{"formula": "chalcopyrite MgSiP2", "sg": "I-42d, No. 122", "case": "Si_i", "xc": "r2SCAN with HSE06 band edges", "remark": "further charges may be stable", "trap level E_t − E_v (2+/0) [eV]": 0.92, "trap depth E_c − E_t (2+/0) [eV]": 1.08}
{"formula": "V3Se4", "sg": "P63/m", "xc": "PBEsol", "average DOS within approximately ±0.4 eV of the Fermi level [states/eV per atom]": 0.626}
{"formula": "AlGaCu2O4", "sg": "P-3m1, No. 164", "case": "Mg_Al, growth conditions giving the lowest defect formation energy", "xc": "r2SCAN with HSE06 band edges", "remark": "further charges may be stable", "formation energy E_f of the defect with charge -1 for a Fermi level at the top of the valence band [eV]": 1.21}
{"formula": "CB4Cl6O", "sg": "R3m, No. 160", "case": "pressurized to 1 GPa", "measured": "CB4Cl6O (R3m) at ambient pressure: volume 22.69 Å³/atom (292 K, diffraction)", "xc": "HSE06+D3", "volume [A^3/atom]": 21}
{"formula": "Ru3Re (20-21) surface", "sg": "P6_3/mmc, No. 194", "xc": "r²SCAN", "E_surf [J m⁻²]": 3.3}
{"formula": "Aurivillius-phase W2Bi2O9", "sg": "Pbcn, No. 60", "case": "v_O^{×}, Wyckoff 8d, x = 0.25, y = 0.01, z = 0.41, oxygen-rich growth", "xc": "r²SCAN", "formation energy [eV]": 3.9}
{"formula": "RuZr6Te2", "sg": "P-62m, No. 189", "xc": "r²SCAN", "shear modulus of elasticity [GPa]": 60.6, "Young's modulus of elasticity [GPa]": 156, "Poisson's ratio σ": 0.29, "ρ_calc [g/cm^3]": 7.69, "bulk modulus B [GPa]": 121, "elastic anisotropy index Aᵁ": 0.09}
{"formula": "ZrSe", "sg": "Pnma, No. 62", "xc": "r²SCAN", "plasma frequency ω_p [eV]": 2.17, "square root of the mean-square Fermi velocity [×10⁵ m/s]": 3.35, "ρλ [×10⁻¹⁶ Ω m²]": 39.7, "lowest free-carrier plasma energy [eV]": 1.62, "Drude plasma energy (maximum over directions) [eV]": 2.42, "ρ_0λ along the best axis [×10⁻¹⁶ Ω m²]": 31.5}
{"formula": "CrW3O12", "sg": "I4mm, No. 107", "xc": "EV93", "remark": "doubtful", "imaginary refractive index (589 nm)": 1.003}
{"formula": "FeBaF4", "sg": "Cmc2_1, No. 36", "xc": "HSE06", "computed band gap E_g [eV]": 4.0}
{"formula": "UPa6N12", "sg": "R-3, No. 148", "xc": "r²SCAN", "volume [A^3/atom]": 15}
{"formula": "Ti2CaN3 (010) surface", "sg": "Immm, No. 71", "xc": "r²SCAN", "workfunction [eV]": 2.8}
{"formula": "Cd4CoPo5", "sg": "I-4, No. 82", "xc": "r2SCAN+rVV10", "cohesive energy [eV per atom]": 2.42, "ρ_calc [g/cm^3]": 7.22, "formation energy with SOC [eV per atom]": -0.081}
{"formula": "Sm2O2Se", "sg": "P-3m1, No. 164", "xc": "r²SCAN", "effective mass of electrons in the (001) plane [m_0]": 0.56, "electron mass parallel to the c-axis [m_0]": 0.80}
{"formula": "SnBa2Se2S2", "sg": "P2_1/m, No. 11", "case": "electrons as charge carriers", "xc": "r2SCAN+SOC", "max. power factor/τ (T = 300 K) [×10¹⁰ W/(m K² s)]": 4.7, "max. power factor/τ (T = 600 K) [×10¹⁰ W/(m K² s)]": 15, "max. power factor/τ (T = 900 K) [×10¹⁰ W/(m K² s)]": 25}
{"formula": "NiPtSi", "sg": "P4/nmm, No. 129", "xc": "PBEsol", "bulk modulus B_0 [GPa]": 236}